First-principles data

CdCsRbSnTe₄ (Fdd2)
functional: evGW0
calculated band gap: 2.19 eV

RaSrTi2O6 (P4/mmm)
functional: DD-r²SCANH with spin-orbit coupling
calculated band gap: 3.54 eV

BaAg2Al2 (P4/nmm), (100) surface, 4.6 Å film
functional: HSEsol
calculated band gap: 0.00 eV

Al₂Ca₄N (I4₁/amd)
functional: HSE06
calculated band gap: 0.00 eV

Ga2Te5 (I4/m)
functional: DD-RSH-CAM with spin-orbit coupling
calculated band gap: 1.48 eV
experiment: Ga2Te5 (I4/m): smallest direct gap 1.36 eV (film, optical absorption corrected for scattering)

ordered NaScSe₀.₅Te₁.₅ (C2)
functional: HSE06
calculated band gap: 2.80 eV

DyCoSi3 (I4mm)
functional: PBEsol+SOC
calculated band gap: 0.00 eV

ordered Hg₀.₂₅Cd₀.₅Zn₀.₂₅Sb (P2₁)
functional: HSE06
calculated band gap: 0.38 eV

KBa2PuO6 (P21/c)
functional: HSE06
calculated band gap: 3.49 eV

AlAuCa (P4/nmm)
functional: r2SCAN
calculated band gap: 0.00 eV

AgCu₂Pt (Pmm2)
functional: PBEsol
calculated band gap: 0.00 eV

LiTlZrF6 (P312)
functional: AM05
calculated band gap: 5.54 eV

Mg2ZnS3 (Cmc21)
functional: GW (G₀W₀@HSE06)
calculated band gap: 5.19 eV

ordered ZnGeP₀.₅As₁.₅ (P1), P1 order
functional: WC
calculated band gap: 0.00 eV

Ba2BiInS5 (Cmc21)
functional: PBEsol
calculated band gap: 1.37 eV
experiment: optical gap 1.55 eV (powder, 298 K, diffuse reflectance)

beta-Ga₂O₃, on the r2SCAN structure
functional: QSGW
calculated band gap: 6.34 eV
experiment: band gap 4.71 eV (beta, monoclinic, single crystal, optical transmission)